Simulation summary

Ca3Cr2Si4O14 (C2/c) / HSE06 hybrid DFT / maximum absolute site-projected moment within Cr spheres 2.37 μB
strontium manganese gallium oxide (Sr2MnGaO5) (Fmmm) / HSE06 hybrid DFT / maximum absolute site-projected moment within Mn spheres 3.24 μB; vs experiment: Sr2MnGaO5 (Ima2): ordered moment 3.16 μB (for Mn, neutron powder diffraction)
copper zirconium titanium oxide (CuZrTiO5) (P2_12_12_1) / HSE06 hybrid DFT / maximum absolute site-projected moment within Cu spheres 0.73 μB
lithium titanium sulfide (Li2Ti3S6) (C2/m) / HSE06 hybrid DFT / maximum absolute site-projected moment within Ti spheres 0.70 μB
strontium cobalt tin oxide (Sr2CoSnO6) (P4/mmm) / HSE06 hybrid DFT / maximum absolute site-projected moment within Co spheres 2.59 μB / maximum absolute site-projected moment within O spheres 0.32 μB
chromium titanium fluoride (CrTi2F9) (C2) / HSE06 hybrid DFT / maximum absolute site-projected moment within Cr spheres 2.40 μB / maximum absolute site-projected moment within Ti spheres 0.71 μB
Ag3GaBr2F6 (C2/m) / HSE06 hybrid DFT / maximum absolute site-projected moment within Ag spheres 0.37 μB / maximum absolute site-projected moment within Br spheres 0.12 μB
sodium scandium rhodium oxide (Na3Sc3RhO8) (R-3m) / HSE06 hybrid DFT / maximum absolute site-projected moment within Rh spheres 0.62 μB
Ca2RhIr3Sb4 (P-4m2) / HSE06 hybrid DFT / maximum absolute site-projected moment within Rh spheres 0.40 μB / maximum absolute site-projected moment within Ir spheres 0.24 μB
hafnium titanium chloride (HfTiCl6) (P-31c) / HSE06 hybrid DFT / maximum absolute site-projected moment within Ti spheres 1.52 μB
barium palladium platinum oxide (BaPdPtO6) (P312) / HSE06 hybrid DFT / maximum absolute site-projected moment within Pt spheres 0.52 μB / maximum absolute site-projected moment within O spheres 0.19 μB
FrCo3O6 (C2/m) / HSE06 hybrid DFT / maximum absolute site-projected moment within Co spheres 1.04 μB
rubidium lithium rhodium oxide (Rb2Li2RhO4) (C2/m) / HSE06 hybrid DFT / maximum absolute site-projected moment within Rh spheres 0.60 μB
strontium cobalt oxide (Sr2Co3O8) (P-1) / HSE06 hybrid DFT / maximum absolute site-projected moment within Co spheres 0.93 μB / maximum absolute site-projected moment within O spheres 0.12 μB
Rb2NbI5Br (I4mm) / HSE06 hybrid DFT / maximum absolute site-projected moment within Nb spheres 0.69 μB
C18H20CuN6O8 (P-1) / HSE06 hybrid DFT / maximum absolute site-projected moment within Cu spheres 0.78 μB
Sr3Mn2UO9 (P-3m1) / HSE06 hybrid DFT / maximum absolute site-projected moment within Mn spheres 3.50 μB / maximum absolute site-projected moment within U spheres 0.15 μB
RbBa(CO3)2 (C2/c) / HSE06 hybrid DFT / maximum absolute site-projected moment within O spheres 0.12 μB
MnInIBr2 (P2_1/m) / HSE06 hybrid DFT / maximum absolute site-projected moment within Mn spheres 4.43 μB
Ni2P5O15 (P2/c) / HSE06 hybrid DFT / maximum absolute site-projected moment within Ni spheres 1.96 μB
Cs2Na(CO3)2 (R-3m) / HSE06 hybrid DFT / maximum absolute site-projected moment within O spheres 0.11 μB
lanthanum cobalt chromium oxide (LaCo3Cr4O12) (Im-3) / HSE06 hybrid DFT / maximum absolute site-projected moment within Cr spheres 2.39 μB / maximum absolute site-projected moment within Co spheres 1.82 μB
potassium uranium niobium oxide (K3UNb2O9) (P-3m1) / HSE06 hybrid DFT / maximum absolute site-projected moment within U spheres 0.88 μB
Rb3V2Cl2F5 (I4/mmm) / HSE06 hybrid DFT / maximum absolute site-projected moment within V spheres 2.26 μB